DFT results

At the HSEsol level, GdPd3 (Pm-3m) shows a volume of 16.9 Å³/atom. Experiment gives GdPd3 (Pm-3m) a volume of 16.98 Å³/atom (diffraction).
At the DFT (r2SCAN) level, SrSc2S3 (P-3m1, #164) shows a volume of 20.4 Å³/atom.
At the DFT-PBEsol level, Ba2AgCuSb2 (P-6m2) shows a volume of 29.3 Å³/atom.
At the DFT (r2SCAN) level, FeSbAs (Pmn2_1, #31) shows a volume of 18.4 Å³/atom.
According to DFT (r2SCAN), Hf2Ru3Ga2 (C2/m, #12) has a volume of 16.1 Å³/atom.
At the DFT (r2SCAN) level, VPd9Ag2 (P4/mmm) shows a volume of 15.2 Å³/atom.
According to DFT (r2SCAN), Y3Mg2Ir3Zn (Amm2, #38) has a volume of 19.9 Å³/atom.
According to hybrid DFT (HSE06), TaAu5 (C2/m, #12) (at 6 GPa) has a volume of 17.0 Å³/atom.
According to rVV10, Hf4TaNbSe6Te6 (P1) has a volume of 27.7 Å³/atom.
At the vdW-DF3-opt1 level, Sc4CoRu3C8 (I-42m, #121) shows a volume of 11.1 Å³/atom.
According to MACE-MPA-0+D3(BJ) (machine-learned potential), ilmenite-type magnesium metagermanate (R-3, #148) (+1.5% isotropic strain within the (10-10) plane) has a volume of 10.1 Å³/atom. When unstrained MgGeO3 (R-3) is measured, the volume is 9.67 Å³/atom (diffraction).
According to PET-OMat-S (machine-learned potential), Pb2CdS2Se (P1, #1) has a volume of 27.8 Å³/atom.
According to DFT (r2SCAN), Sc6AsP3S2 (C2/m, #12) has a volume of 18.7 Å³/atom.
At the r2SCAN+rVV10 level, Ca3MgBr8 (R-3m, #166) shows a volume of 30.9 Å³/atom.
At the r2SCAN+rVV10 level, Y5Cu2Te2 (Cmce, #64) shows a volume of 25.7 Å³/atom.
According to PET-MAD-S 1.6 (machine-learned potential), K2LaBiSe4 (P2/m, #10) has a volume of 31.5 Å³/atom.
According to DFT (r2SCAN), OsAsP (P2/m, #10) has a volume of 15.9 Å³/atom.
At the DFT (r2SCAN) level, Y2RuIr (P4/mmm, #123) shows a volume of 19.7 Å³/atom.
According to DFT (r2SCAN), Sc2SnS (R3m, #160) has a volume of 20.7 Å³/atom.
At the DFT (r2SCAN) level, MgPt2AuO6 (Cmmm) shows a volume of 11.6 Å³/atom.
At the r2SCAN+rVV10 level, Pr2BC (C2/m) shows a volume of 22.4 Å³/atom.
According to DFT (LDA), Sn3F8 (P21/c) has a volume of 14.0 Å³/atom.
At the MACE-MPA-0 (machine-learned potential) level, cubic inverse perovskite Sr3SiO shows a volume of 25.7 Å³/atom. In experiments on Sr3SiO (Pnma), the volume is 25.54 Å³/atom (diffraction).
At the MACE-MPA-0 (machine-learned potential) level, NdCo2Cd (Pmma, #51) shows a volume of 19.0 Å³/atom.
At the DFT (r2SCAN) level, Y3Cu2CmO8 (P4mm, #99) shows a volume of 12.5 Å³/atom.
According to DFT (r2SCAN), CuAl2Se3I (Cm, #8) has a volume of 25.4 Å³/atom.
According to DFT (r2SCAN), CaLa12Y3 (P4/mmm, #123) has a volume of 38.3 Å³/atom.
At the hybrid DFT (HSE06) level, FeB-type thorium monosilicide shows a volume of 24.1 Å³/atom. Experiment gives it a volume of 24.08 Å³/atom (diffraction).
At the DFT-PBEsol level, In4N2PSb (Cm, #8) shows a volume of 21.8 Å³/atom.
At the DFT-PBEsol level, SrCaMgAl7 (P-4m2, #115) (at 6 GPa) shows a volume of 20.0 Å³/atom.
At the DFT (r2SCAN) level, HfRhSi (Pnma, #62) shows a volume of 15.6 Å³/atom.
According to DFT (r2SCAN), La2Rh (R-3m, #166) has a volume of 32.2 Å³/atom.